First-principles data

* Pd14NiSb (Amm2): r2SCAN volume magnetization μ_0M 0.17 T, spin polarization ratio at the Fermi level -48 %
* NpRb6O6 (R-3): r2SCAN+U volume magnetization μ_0M 0.042 T
* bobjonesite (VO(SO4)·3H2O): r2SCAN+U+rVV10 volume magnetization μ_0M 0.077 T
* Pt2PdNi6 (P42/mnm): r2SCAN volume magnetization μ_0M 0.62 T, spin polarization ratio at the Fermi level -67 %
* InCrZr2 (P4/mmm): r2SCAN volume magnetization μ_0M 0.11 T, spin polarization ratio at the Fermi level -65 %
* Ga4Ba3 (Immm): r2SCAN volume magnetization μ_0M 0.015 T, spin polarization ratio at the Fermi level 9 %
* AlNi5Fe2 (I4/mmm): r2SCAN volume magnetization μ_0M 1.04 T, spin polarization ratio at the Fermi level -37 %
* ScY2Ca (R3m): r2SCAN volume magnetization μ_0M 0.017 T, spin polarization ratio at the Fermi level -40 %
* GaYLa (P4/nmm): r2SCAN volume magnetization μ_0M 0.14 T, spin polarization ratio at the Fermi level 84 %
* Fe9ZrY2 (R-3m): r2SCAN volume magnetization μ_0M 1.20 T, spin polarization ratio at the Fermi level -50 %
* CsNpS2O8 (P21/c): r2SCAN volume magnetization μ_0M 0.25 T
* Ni7MnSb2As2 (I4/mmm): r2SCAN volume magnetization μ_0M 0.27 T, spin polarization ratio at the Fermi level 10 %
* Sn2AuY2 (C2/m): r2SCAN volume magnetization μ_0M 0.027 T, spin polarization ratio at the Fermi level -20 %
* CoFe (C2/m): r2SCAN volume magnetization μ_0M 2.40 T, spin polarization ratio at the Fermi level -46 % [observed: CoFe (phase not stated): saturation magnetisation 2.4 T (approximate value, 50% Co)]
* TiNpSrO6 (P-31c): r2SCAN volume magnetization μ_0M 0.088 T
* Co12ScB6 (R-3m): r2SCAN volume magnetization μ_0M 0.63 T, spin polarization ratio at the Fermi level -39 %
* Ga3AgY2 (Cm): r2SCAN volume magnetization μ_0M 0.048 T, spin polarization ratio at the Fermi level 33 %
* rhombohedral Fe17Y2: r2SCAN volume magnetization μ_0M 1.92 T, spin polarization ratio at the Fermi level -47 % [observed: saturation moment per atom 1.768 μB (powder, 4.2 K, vibrating sample magnetometer)]
* PdMnRb2Br6 (Fm-3m): r2SCAN+U+rVV10 volume magnetization μ_0M 0.12 T
* Heusler Ni2MnSn (Fm-3m): r2SCAN volume magnetization μ_0M 0.95 T, spin polarization ratio at the Fermi level -22 % [observed: saturation magnetisation 0.754 T (full Heusler, approximate value)]
* FeMoAs2 (Pmc21): r2SCAN volume magnetization μ_0M 0.44 T, spin polarization ratio at the Fermi level -12 %
* Sc3Co2Ni7 (R-3m): r2SCAN volume magnetization μ_0M 0.34 T, spin polarization ratio at the Fermi level -53 %
* K4O12Br (Im-3): r2SCAN volume magnetization μ_0M 0.039 T
* InFe2La (Pmma): r2SCAN volume magnetization μ_0M 0.61 T, spin polarization ratio at the Fermi level -26 %
* VK2Cl6 (Pnnm): r2SCAN+U+rVV10 volume magnetization μ_0M 0.052 T
* Fe3Co4Ge2 (P-3m1): r2SCAN volume magnetization μ_0M 1.62 T, spin polarization ratio at the Fermi level -41 %
* Eu2ClF3 (P-4m2): r2SCAN volume magnetization μ_0M 1.42 T
* HgCu3Rb2F12 (C2/m): r2SCAN volume magnetization μ_0M 0.067 T, spin polarization ratio at the Fermi level 53 %
* ScCeLi2Se4 (P2/m): r2SCAN volume magnetization μ_0M 0.063 T
* ZrTiCoIr (F-43m): r2SCAN volume magnetization μ_0M 0.32 T, spin polarization ratio at the Fermi level 59 %
* Cu2HfMg (P4/mmm): r2SCAN volume magnetization μ_0M 0.060 T, spin polarization ratio at the Fermi level 20 %
* HfCo7 (P4/mmm): r2SCAN volume magnetization μ_0M 1.28 T, spin polarization ratio at the Fermi level -77 % [observed: HfCo7 (orthorhombic): saturation magnetisation 1.08 T]